DFT results

## O8 Si1 Sr1 V2 (space group #147)
r2SCAN meta-GGA results
E_above_hull: 50 meV atom⁻¹
atomization energy per atom: 6.03 eV/atom
ρ: 3.65 g cm⁻³

## Mg1 Mo3 S4 (space group #2), H at an interstitial site, in the growth that favours it most
r²SCAN with HSE06 band edges results
formation energy at the VBM for charge state +1: 0.57 eV
formation energy at the VBM for charge state 0: 2.43 eV
formation energy at the VBM for charge state -1: 3.70 eV

## Fm-3m CaF2(110) on Fm-3m Al(110)
r²SCAN+rVV10 results
remark: an idealized interface; this method failed its lab check
static (relaxed-ion) inverse interfacial capacitance: -3.6 m²/F
excess equivalent oxide thickness Δt$_{eq}$ with ions relaxed in the field: -1.3 Å

## Ga1 Mo3 N1 Pt1 (space group #198)
r2SCAN meta-GGA results
unscreened Drude plasma frequency ħω_p: 1.10 eV
lowest-energy plasmon: 23.42 eV
solar absorptance α$_{s}$ (opaque): 39 %
visible light transmittance of a 10 nm film: 16 %
mean ε2 over 800–2500 nm (interband only, no Drude term): 56

## Au1 Mg2 Sc1 (space group #99)
r2SCAN meta-GGA results
Sc 3d projected DOS at the Fermi level (states/eV per Sc atom): 0.85
Au 5d projected DOS at the Fermi level (states/eV per Au atom): 0.045

## Al3Ga on amorphous SiO2
r²SCAN with HSE06 band edges results
remark: a learned potential made the glass; doubtful
Φ$_{Bp}$: 5.326 eV

## Co2 Sc1 Sn1 (space group #123), P4/mmm order with 67% unlike pairs
DFT-LDA results
DOS near E$_{F}$ (about ±0.4 eV): 0.695 states/eV per atom
spin polarization around the Fermi energy: 6.46 %
maximum local spin moment: 0.249 μB
expt.: Co2 Sc1 Sn1 (Fm-3m): ordered moment = 0.55 μB (for Co, magnetization at 5 K)

## (0 0 1)-oriented As3 W2 surface (space group #12), terminated by WAs over As
r2SCAN meta-GGA results
As surface-atom displacement along the outward normal, referenced to the slab center: 0.15 Å
W surface-atom displacement along the outward normal, referenced to the slab center: -0.22 Å

## L12 Fe$_{3}$Ge, -3% uniaxial strain along [111]
r2SCAN meta-GGA results
lowest q = 0 optical phonon frequency ν$_{opt}$ (minus sign if imaginary): 196.3 1/cm

## Ni1 O6 Sr1 Te1 (space group #149), at 300 K
r²SCAN+U results
κ$_{L}$,a: 13 W m-1 K-1
lattice thermal conductivity along the b axis: 13 W m-1 K-1
κ$_{lat}$ (c axis): 6.0 W m-1 K-1

## As6 Ge5 O25 (space group #167)
G0W0 with spin-orbit coupling results
computed bandgap: 6.06 eV

## 2H-tungsten disulfide (space group #194), Re on the W site neighboring C on the S site
HSE06 hybrid DFT results
total magnetic moment in charge state 0: 1 μB
total magnetic moment in charge state -1: 0 μB